Simulation summary

1. tetragonal In5Mg (space group P4/mmm, no. 123): r2SCAN avg. Bader charge (Mg) 1.37 e, avg. Bader charge (In) -0.27 e
2. rhombohedral TmTlS2 (space group R-3m, no. 166), 300 K: r2SCAN+rVV10 κ_L along a 2.3 W m-1 K-1, lattice thermal conductivity along the b axis 2.3 W m-1 K-1, κ_L along c 1.3 W m-1 K-1
3. Ag2Ta4O11 (space group R-3c), holes: r2SCAN + spin-orbit coupling (remark: The holes are so heavy that they may hop rather than move in bands, which the calculation assumes) absolute Seebeck coefficient S(T = 600 K) at doping level N = 1e+18 cm⁻³ 808 μV/K, absolute Seebeck coefficient S(T = 600 K) at doping level N = 1e+19 cm⁻³ 609 μV/K, absolute Seebeck coefficient S(T = 600 K) at doping level N = 1e+20 cm⁻³ 411 μV/K, absolute Seebeck coefficient S(T = 600 K) at doping level N = 1e+21 cm⁻³ 215 μV/K
4. tetragonal AlRh6Cr (space group P4/mmm, no. 123): r2SCAN elastic stiffness constant C11 434 GPa, elastic stiffness constant C12 104 GPa, elastic stiffness constant C13 180 GPa, elastic stiffness constant C33 344 GPa, elastic stiffness constant C44 174 GPa, elastic stiffness constant C66 68.0 GPa
5. orthorhombic Al9Rh3La2 (space group Cmcm, no. 63): r2SCAN heat of formation -0.83 eV per atom
6. BaCu2Se2(001) (Pnma)/Al2O3(0001) (R-3c): r2SCAN+rVV10 ideal work of separation 1.21 J m-2, minimum atom–atom distance between film and substrate 2.38 Å, dipole-induced potential shift at the interface -1.45 eV
7. tetragonal Zn2Hg2BeSe5 (space group I-4m2, no. 119), ε_[100] = -1.2%, uniaxial: r2SCAN lowest ω_opt(Γ) (< 0 if imaginary) 21.23 cm-1
8. triclinic HBO2 (space group P1, no. 1): r2SCAN ε(0) 6.5; vs experiment: HBO2 (HBO2-II, P21/c): static permittivity = 4.21 (ceramic, microwave frequency, 94.7% dense, cold sintered at 120 °C)
9. 2D heterostructure LaOI/In2Se3-oct: r2SCAN+rVV10 interlayer adhesion energy 10.8 meV/Å^2, vertical distance between the layers 3.64 Å, interface dipole (ID) -0.105 eV
10. LuV0.25Co0.75O3 (space group Pnma, no. 62), random substitutional alloy: r2SCAN+U heat of formation -2.75 eV per atom
11. monoclinic KRbPS4 (space group P21/m, no. 11): HSE06 calculated E_g 0.00 eV
12. amorphous 50Ta2O5–30Bi2O3–12Al2O3–8Nb2O5 (mol%): r2SCAN+rVV10 (remark: a learned potential made the glass) c_v (harmonic, 100 K) 0.135 J/g·K, c_v (harmonic, 150 K) 0.192 J/g·K, c_v (harmonic, 200 K) 0.236 J/g·K, c_v (harmonic, 250 K) 0.269 J/g·K, c_v (harmonic, 300 K) 0.294 J/g·K, c_v (harmonic, 400 K) 0.326 J/g·K
13. MoCoP (space group P-62m): r2SCAN magnetization 0.064 T, spin polarization P at the Fermi energy -21 %
14. monoclinic ordered K0.5Na0.5SbO2 (space group C2, no. 5): r2SCAN average electron effective mass 0.72 m_0
15. rhombohedral SrNiSe2O8 (space group R-3, no. 148): r2SCAN+U u_rms,∥c(Sr, 298 K) 0.136 Å, 298 K rms displacement ⟨u_⊥c²⟩^(1/2) of strontium atoms 0.117 Å, u_rms,∥c(Ni, 298 K) 0.089 Å, 298 K rms displacement ⟨u_⊥c²⟩^(1/2) of nickel atoms 0.078 Å, u_rms,∥c(Se, 298 K) 0.085 Å, 298 K rms displacement ⟨u_⊥c²⟩^(1/2) of selenium atoms 0.075 Å
16. trigonal SnZnSrF6 (space group P312, no. 149): r2SCAN (remark: has imaginary modes) electronic dielectric constant 2.68, real part of the refractive index 1.64, Δn 0.013, electronic zero-frequency reflectivity R(0) 0.058, electronic polarizability volume 12.5 Å³ per formula unit, highest infrared-active longitudinal optical mode frequency 417 cm-1
17. orthorhombic ZnNiCoZr (space group F222, no. 22): LAK (remark: doubtful: it includes the strain energy of another functional's geometry) heat of formation -0.13 eV per atom
18. rhombohedral In4HgP4S (space group R3m, no. 160), (11-20) surface plane, terminated by In4HgP4S over In4HgP4S: r2SCAN+rVV10 half the trace of the surface stress tensor (tensile positive) 0.4 N/m
19. orthorhombic Ta2O5 (space group Pmma, no. 51), electrons in the conduction band: HSE06 + spin-orbit coupling absolute Seebeck coefficient S(T = 600 K) at doping level N = 1e+18 cm⁻³ -562 μV/K, absolute Seebeck coefficient S(T = 600 K) at doping level N = 1e+19 cm⁻³ -365 μV/K, absolute Seebeck coefficient S(T = 600 K) at doping level N = 1e+20 cm⁻³ -182 μV/K, absolute Seebeck coefficient S(T = 600 K) at doping level N = 1e+21 cm⁻³ -81 μV/K
20. Ca3WO6 (space group P21/c): HSE06 calculated smallest direct band-gap energy E_g,dir 4.91 eV, calculated E_gap with SO coupling 4.64 eV, calculated spin-orbit-corrected direct band-gap energy 4.82 eV; vs experiment: band gap = 3.6 eV (powder, diffuse reflectance)
21. monoclinic Al3ZnSr3 (space group C2/m, no. 12): r2SCAN bulk elastic modulus 34 GPa
22. monoclinic GaCuAgF6 (space group C2/c, no. 15): r2SCAN rms vibrational amplitude of silver along a single axis at T = 298 K 0.132 Å, rms vibrational amplitude of copper along a single axis at T = 298 K 0.121 Å, rms vibrational amplitude of gallium along a single axis at T = 298 K 0.113 Å, rms vibrational amplitude of fluorine along a single axis at T = 298 K 0.145 Å
23. tetragonal In2Ni9Mn (space group P4/mmm, no. 123): r2SCAN Mn 3d orbital occupancy per atom 5.7, mean energy of the filled manganese 3d states measured from the Fermi level -2.58 eV, Ni 3d orbital occupancy per atom 8.9, mean energy of the filled nickel 3d states measured from the Fermi level -1.89 eV, In 5s orbital occupancy per atom 1.3, mean energy of the filled indium 5s states measured from the Fermi level -6.76 eV
24. orthorhombic CuLa2CsSe4 (space group Cmcm, no. 63), 300 K: r2SCAN+rVV10 κ_L along a 2.6 W m-1 K-1, lattice thermal conductivity along the b axis 1.5 W m-1 K-1, κ_L along c 1.7 W m-1 K-1